Computed values

| compound | space group | system | theory | remark | result | lab value |
|---|---|---|---|---|---|---|
| Cd2OS | Cm | - | r2SCAN | - | frequency of the strongest IR mode 354 cm-1; integrated intensity of the strongest infrared absorption band 350 km/mol; sum of IR intensities 1870 km/mol; max. polar LO freq. 468 cm-1 | - |
| SrBi4Si3O13 | P63 | - | r2SCAN | - | valence-band hole effective mass within the ab plane 2.8 m_e; m_h* along c 2.3 m_e | - |
| AgAcOS | #129 | - | r2SCAN | - | 2p orbital population per O atom (occupied states) 4.6; mean energy of the filled oxygen 2p states measured from the valence band edge -2.37 eV; 3p orbital population per S atom (occupied states) 4.8; mean energy of the filled sulfur 3p states measured from the valence band edge -2.37 eV | - |
| wurtz-kesterite ZnAg2SiS4 | - | - | r2SCAN | signs depend on the cell's orientation | electro-optic coefficient r13 -0.54 pm/V; electro-optic coefficient r42 0.54 pm/V; electro-optic coefficient r51 -0.34 pm/V; electro-optic coefficient r33 0.32 pm/V | - |
| GaCo3Ge2 | #191 | - | r2SCAN | - | unscreened plasma energy of the conduction electrons 3.21 eV; lowest volume plasmon energy E_p 18.37 eV; solar absorptance of an opaque sample 46 %; daylight transmittance of a 10 nm film 32 %; average interband dielectric loss factor ε″ over the 800–2500 nm band 37 | - |
| NH4Al(CO3)(OH)2 | Pnma | electrons | HSE06 + spin-orbit coupling | - | thermoelectric power (TEP) at 900 K with doping of 1e+18 per cubic centimetre -597 uV/K; thermoelectric power (TEP) at 900 K with doping of 1e+19 per cubic centimetre -400 uV/K; thermoelectric power (TEP) at 900 K with doping of 1e+20 per cubic centimetre -214 uV/K; thermoelectric power (TEP) at 900 K with doping of 1e+21 per cubic centimetre -82 uV/K | - |
| C8H6O6Pb | #2 | - | r2SCAN+rVV10 | - | computed minimum direct energy gap 3.00 eV; computed band-gap energy (incl. SOC) 2.93 eV | - |
| C20H34N4O8Pd | #2 | - | r2SCAN+rVV10 | - | formation energy relative to the convex hull 258 meV atom⁻¹; cohesive energy 4.42 eV/atom; ρ 1.71 g/cm3 | - |
| BaSbO3 | #146 | - | PBEsol | - | softest optical mode frequency at q = 0 (negative if unstable) 25.11 cm-1 | - |
| Mo5Ti2 | #166 | - | r2SCAN | - | R(450 nm) 59 %; R(550 nm) 62 %; R(633 nm) 63 %; R(650 nm) 64 % | - |
| calcium orthovanadate | #12 | - | r2SCAN+D3(BJ)-ATM | - | softest optical mode frequency at q = 0 (negative if unstable) -71.38 cm-1; average high-frequency dielectric constant 3.721; zero-frequency electronic refractive index (directional average) 1.929 | Ca3V2O8 (R3c): refractive index 1.89 (single crystal, about 2% Nd) |
| CuYPbSe2S | #63 | - | r2SCAN | - | enthalpy of formation -1.2 eV/atom | - |
| CaInF5 | Immm | - | r2SCAN | - | conduction-band effective mass 0.62 m_e | - |
| CeNa5S4 | #71 | - | r2SCAN+rVV10 | - | fully spin-polarised energy range at the top of the valence band 1.74 eV; opposite-spin CBM relative to the overall CBM 0.18 eV | - |
| InSrN | #129 | - | PBEsol | - | enthalpy of formation -0.5 eV/atom | - |
| SnNiSbO6 | #15 | - | r2SCAN+U | - | one-dimensional rms displacement of Ni atoms at 0 K 0.045 Å; one-dimensional rms displacement of Sn atoms at 0 K 0.032 Å; one-dimensional rms displacement of Sb atoms at 0 K 0.030 Å; one-dimensional rms displacement of O atoms at 0 K 0.054 Å | - |
| Ba3Ce2O6 | C2/m | - | r2SCAN+U shifted to the HSE06 gap | - | computed absorption onset energy minus bandgap 0.09 eV; photon energy hν at the 10 per micron onset of direct absorption 1.57 eV; linear absorption coefficient (direct transitions, 589 nm) 6.2 per μm; η_max of an ideal 0.5 μm thick solar cell (direct transitions only) 30.0 % | - |
| Ti2CsO4F | #33 | - | HSE06 | - | enthalpy of formation -3.0 eV/atom | - |
| Os3Cr | #221 | - | r2SCAN | - | ρ 18.88 g/cm3; cohesive energy 6.81 eV/atom; electronic DOS g(E_F) 0.861 per eV per atom | - |
| anatase TiO2 | I41/amd | +2% biaxial strain in the (100) plane | rigid-ion Morse (force field) | - | volume 12 Å³ per atom | unstrained TiO2 (I41/amd): volume 12.01 Å³/atom (diffraction) |
| PdRhSc2 | #225 | - | PBEsol | without LO-TO splitting | ω_max(Γ) 259 cm-1 | - |
| In2Mg3Sc3 | #38 | - | r2SCAN | - | average Bader charge of Sc 0.92 e; average Bader charge of Mg 0.99 e; average Bader charge of In -2.85 e | - |
| TaKI6 | #216 | - | r2SCAN+rVV10 | - | volume 45 Å³ per atom | - |
| Ru(0001) on HfO2(111) (baddeleyite structure) | - | - | r2SCAN+rVV10 | - | equilibrium interfacial distance d_0 1.75 Å | - |
| orthorhombic CoAsS(010) on a tetragonal PbClF(001) substrate | - | - | r2SCAN+rVV10 with HSE06 band edges | - | valence band lineup (film measured from the substrate) 2.31 eV | - |
| Bi2AuAgBa | #11 | - | r2SCAN+rVV10 | - | average Bader volume of Ba 28.6 Å³; average Bader volume of Ag 24.8 Å³; average Bader volume of Au 25.9 Å³; average Bader volume of Bi 31.7 Å³ | - |
| osmium disilicide | #123 | - | SevenNet-l3i5 (machine-learned potential) | - | enthalpy of formation -0.3 eV/atom | OsSi2 (Cmce): formation enthalpy -114.7 kJ/mol |
| AcSeCl | #62 | - | r2SCAN+rVV10 shifted to the HSE06 gap | - | refractive index n (λ → ∞) 2.34; high-frequency dielectric constant 5.45; real refractive index (589 nm) 2.44; Δn(λ → ∞) 0.059; birefringence at a wavelength of 589 nm 0.076; photon energy hν at the 1 per micron onset of direct absorption 3.24 eV | - |
| ZrBaAs2 | #166 | - | r2SCAN+rVV10 | - | unscreened plasma energy of the conduction electrons 1.96 eV; smallest principal value of unscreened ħω_p 1.80 eV; lowest volume plasmon energy E_p 11.13 eV; solar absorptance of an opaque sample 60 %; daylight transmittance of a 10 nm film 46 %; hyperbolic window width 0.00 eV | - |
| RhAsTe(010) surface | #14 | film thickness 9.3 Å | PBEsol | - | average DOS within approximately ±0.2 eV of the Fermi level 0.468 states/eV per atom | - |
| ZrLa4N5 | #79 | - | r2SCAN | - | lanthanum electric field gradient (V_zz) -9.12 ×10²¹ V/m²; asymmetry parameter η of the La EFG tensor 0.84; unsigned quadrupole coupling constant (QCC) of La 45.4 MHz; highest NQR transition frequency for La 9.00 MHz; zirconium electric field gradient (V_zz) 11.2 ×10²¹ V/m²; asymmetry parameter η of the Zr EFG tensor 0.00 | - |
| HgZnS2 | Cm | - | HSE06 + spin-orbit coupling | - | undoped conductivity σ divided by scattering time τ at 900 K 0.00041 ×10¹⁸ per Ω m s | - |